{"formula": "Ca2Ag3F7 (calcium silver fluoride)", "sg": "Cmc21", "xc": "DFT (r2SCAN)", "mean Bader basin volume (Ag) [Å³]": 19.3, "mean Bader basin volume (Ca) [Å³]": 11.6, "mean Bader basin volume (F) [Å³]": 14.5}
{"formula": "a-B–Al–Si–P–O (14.2 at.% B, 8.7 at.% Al, 8.7 at.% Si, 4.7 at.% P and 63.6 at.% O)", "xc": "r²SCAN+rVV10", "remark": "a learned potential made the glass", "density [g/cm³]": 2.269, "Young's modulus [GPa]": 58.782, "mean coordination of the cations": 3.688, "mean bond length [Å]": 1.564, "formation energy [eV/atom]": -2.757}
{"formula": "Tl3La2PmS6 (thallium lanthanum promethium sulfide)", "sg": "C2/m", "xc": "r²SCAN+rVV10", "electron mass (at 2° from a) [m_e]": 1.0, "electron mass (along b) [m_e]": 1.3, "electron mass (at 2° from the normal to the ab plane) [m_e]": 3.2}
{"formula": "BaSrCo4O8 (barium strontium cobalt oxide)", "sg": "P-3", "case": "+1.5% uniaxial strain along [0001]", "xc": "DFT (r2SCAN)", "largest spin moment on one atom [μB]": 2.549}
{"formula": "ZrTa2C3 (zirconium tantalum carbide)", "sg": "I4/mmm", "case": "+2.4% uniaxial strain along [100], other dimensions held", "xc": "DFT (r2SCAN)", "calculated band gap [eV]": 0.00}
{"formula": "Fe(NO3)3·5H2O", "sg": "P-1", "xc": "r²SCAN+U+rVV10", "Curie Weiss temperature [K]": -1.4}
{"formula": "C8H12BrNO3", "sg": "P1", "xc": "r²SCAN+rVV10", "elastic constant (C45) [GPa]": 1.2, "elastic constant (C46) [GPa]": 0.7, "elastic constant (C56) [GPa]": -0.1}
{"formula": "Cu3Au-type MnPt3", "xc": "DFT (r2SCAN)", "volume [Å³/atom]": 14.9, "experiment": "volume 14.80 Å³/atom (diffraction)"}
{"formula": "Ra3TiS5 (radium titanium sulfide)", "sg": "I4/mcm", "xc": "r²SCAN+rVV10", "energy above hull [meV/atom]": 0.0, "cohesive energy [eV/atom]": 4.97, "density [g/cm³]": 5.59, "formation energy with spin-orbit coupling [eV/atom]": -2.150}
{"formula": "intermetallic MgMnRhCu", "sg": "I-4m2", "xc": "DFT (r2SCAN)", "field gradient Vzz (Mg) [×10²¹ V/m²]": -0.21, "field gradient's asymmetry (Mg)": 0.00, "quadrupole coupling size (Mg) [MHz]": 1.01, "highest NQR line (Mg) [MHz]": 0.303, "field gradient Vzz (Mn) [×10²¹ V/m²]": -1.34, "field gradient's asymmetry (Mn)": 0.00}
{"formula": "ScCoSi (scandium cobalt silicide)", "sg": "Pnma", "case": "(100) face, outermost layer Sc, subsurface Co", "xc": "DFT (r2SCAN)", "moment within spheres of topmost atoms (Co) [μB]": 0.07}
{"formula": "Hf4V2Ga3C3 (hafnium vanadium gallium carbide)", "sg": "C2/c", "xc": "DFT (r2SCAN)", "plasma frequency [eV]": 2.32, "rms Fermi velocity [×10⁵ m/s]": 2.82, "resistivity times mean free path [×10⁻¹⁶ Ω m²]": 29.9, "lowest plasma frequency [eV]": 1.52, "highest plasma frequency [eV]": 2.65, "resistivity times mean free path along best axis [×10⁻¹⁶ Ω m²]": 25.0}
{"formula": "intermetallic Zn12Bi", "sg": "I4/mmm", "xc": "DFT (r2SCAN)", "permittivity at 633 nm (ε1)": -40, "permittivity at 633 nm (ε2)": 28}
{"formula": "Ca5Au6", "sg": "Immm", "xc": "DFT (r2SCAN)", "reflectance (450 nm) [%]": 48, "reflectance (550 nm) [%]": 44, "reflectance (633 nm) [%]": 44, "reflectance (650 nm) [%]": 43}
{"formula": "intermetallic Ag2In6Sn", "sg": "C2/m", "xc": "DFT (r2SCAN)", "permittivity at 633 nm (ε1)": -26, "permittivity at 633 nm (ε2)": 20}
{"formula": "Ac3Os", "sg": "R-3", "xc": "DFT (r2SCAN)", "density [g/cm³]": 8.58, "cohesive energy [eV/atom]": 4.74, "states at Fermi level [per eV per atom]": 0.857}
{"formula": "nickel gallate", "sg": "Imma", "xc": "r²SCAN+U", "calculated band gap [eV]": 2.05, "experiment": "NiGa2O4 (alloy, Fd-3m): band gap 3.8 eV (film, spectroscopic ellipsometry)"}
{"formula": "amorphous Si53Y24Zr23 oxynitride with 30% N", "xc": "r²SCAN+rVV10", "remark": "a learned potential made the glass", "harmonic heat capacity (100 K) [J/(g K)]": 0.196, "harmonic heat capacity (150 K) [J/(g K)]": 0.308, "harmonic heat capacity (200 K) [J/(g K)]": 0.399, "harmonic heat capacity (250 K) [J/(g K)]": 0.472, "harmonic heat capacity (300 K) [J/(g K)]": 0.530, "harmonic heat capacity (400 K) [J/(g K)]": 0.612}
{"formula": "HgCd2Cl6", "sg": "C2/m", "xc": "r²SCAN+rVV10", "hole density of states mass [m_e]": 5.8, "effective density of valence states at 300 K [per cm³]": 3.5e+20, "distance to the next valence band [eV]": 0.00}
{"formula": "intermetallic Zn3Ag", "sg": "P-6m2", "case": "on the lattice of Au3Ag", "xc": "DFT (PBEsol)", "Drude plasma energy (mean over directions) [eV]": 8.648, "Drude plasma energy (in the basal plane) [eV]": 8.469, "Drude plasma energy (along c) [eV]": 8.996, "resistivity times mean free path, ρλ (mean over directions) [10⁻¹⁶ Ω m²]": 8.892, "resistivity times mean free path, ρλ (in the basal plane) [10⁻¹⁶ Ω m²]": 8.934, "resistivity times mean free path, ρλ (along c) [10⁻¹⁶ Ω m²]": 8.810}
{"formula": "Os(0001) deposited on GaPO4(01−12) (berlinite type)", "xc": "r²SCAN+rVV10", "spacing [Å]": 2.02}
{"formula": "Li3Y3ZrSe8", "sg": "R-3m", "xc": "DFT (r2SCAN)", "electrons per atom (filled shells, Y 4d)": 1.8, "electrons per atom (filled shells, Zr 4d)": 2.5, "electrons per atom (filled shells, Se 4p)": 4.8, "band centre from the valence band top (filled shells, Se 4p) [eV]": -1.95}
{"formula": "ZnAlCr4S8 (zinc aluminum chromium sulfide)", "sg": "F-43m", "xc": "DFT (r2SCAN)", "mean Bader basin volume (Zn) [Å³]": 13.4, "mean Bader basin volume (Al) [Å³]": 5.7, "mean Bader basin volume (Cr) [Å³]": 9.8, "mean Bader basin volume (S) [Å³]": 24.1}
{"formula": "FrUZrTe5 (francium uranium zirconium telluride)", "sg": "Pmma", "xc": "r²SCAN+rVV10", "sizes of spin moments (with spin-orbit coupling, U) [μB]": 2.19, "net spin moment (with spin-orbit coupling) [μB per formula unit]": 2.22}